First-principles data

W2O2Te3Se4Cl8 [Cc] | r²SCAN+U+rVV10 | elastic constant (C11) 31.8 GPa | elastic constant (C12) 8.8 GPa | elastic constant (C13) 12.4 GPa | elastic constant (C22) 34.8 GPa | elastic constant (C23) 16.4 GPa | elastic constant (C33) 61.0 GPa
AgNi(SO4)2 [P-1], (10-2) surface, ending in O over O, from the bulk band edges | r2SCAN meta-GGA | surface ionization energy 7.64 eV
ordered inverse spinel magnesium indium oxide [P4122], holes in the valence band | HSE06+SOC | Seebeck coefficient at 900 K (doping 1e+18 per cm³) 860 μV/K | Seebeck coefficient at 900 K (doping 1e+19 per cm³) 662 μV/K | Seebeck coefficient at 900 K (doping 1e+20 per cm³) 463 μV/K | Seebeck coefficient at 900 K (doping 1e+21 per cm³) 265 μV/K
orthorhombic molybdenum digermanide [Pnma] | r2SCAN meta-GGA | mean linear thermal expansion (100 K) 4.4 ppm/K | mean linear thermal expansion (200 K) 7.0 ppm/K | mean linear thermal expansion (300 K) 7.8 ppm/K | mean linear thermal expansion (400 K) 8.1 ppm/K | mean linear thermal expansion (500 K) 8.2 ppm/K | mean linear thermal expansion (700 K) 8.4 ppm/K
rutile-type iridium dioxide | SevenNet-0 (machine-learned potential) | volume 11.0 Å³ per atom [measured: volume 10.68 Å³/atom (diffraction)]
monoclinic C12H11Cl2MnN5O [Cc] | r²SCAN+rVV10 | mean Bader charge (Mn) 1.45 e | mean Bader charge (C) 0.44 e | mean Bader charge (O) -1.24 e | mean Bader charge (N) -1.12 e | mean Bader charge (H) 0.14 e | mean Bader charge (Cl) -0.74 e
B19 IrMo [Pmma], 3d core orbital of molybdenum, reference: molybdenum, in space group 229 | r2SCAN meta-GGA | binding energy from the Fermi level 227.55 eV | binding energy shift -0.35 eV | initial state part of the shift -0.22 eV | screening part of the shift -0.13 eV
orthorhombic gallium(II) sulfide [Pnnm], initial symmetry Pnnm | DFT-LDA (remark: doubtful: it includes the strain energy of another functional's geometry) | energy of formation -0.67 eV per atom [measured: GaS (P63/mmc): formation enthalpy -209.3 kJ/mol (298 K)]
Ta2AlC/AlSb(110) Schottky junction | r²SCAN with HSE06 band edges (remark: this method failed its lab check) | electron barrier 0.69 eV | hole barrier 0.88 eV
trigonal LiSe2V [P-3m1], under 4 GPa | GGA-PBEsol | elastic constant C33 105.1 GPa | elastic constant C44 53.34 GPa | largest spin moment on one atom 1.830 μB
tetragonal AgCu2GeSe4 [I-42m] | r2SCAN meta-GGA | shear modulus 18.4 GPa | Young's modulus 50.4 GPa | Poisson ratio 0.37 | density 5.76 g/cm³ | hydrostatic bulk modulus 65.5 GPa | universal anisotropy index 1.1
orthorhombic Co4Ge2Hf3Si2 [Immm] | r2SCAN meta-GGA | electrons per atom (filled shells, Ge 4p) 3.1 | band centre from the Fermi level (filled shells, Ge 4p) -3.67 eV | electrons per atom (filled shells, Si 3p) 3.1 | band centre from the Fermi level (filled shells, Si 3p) -4.04 eV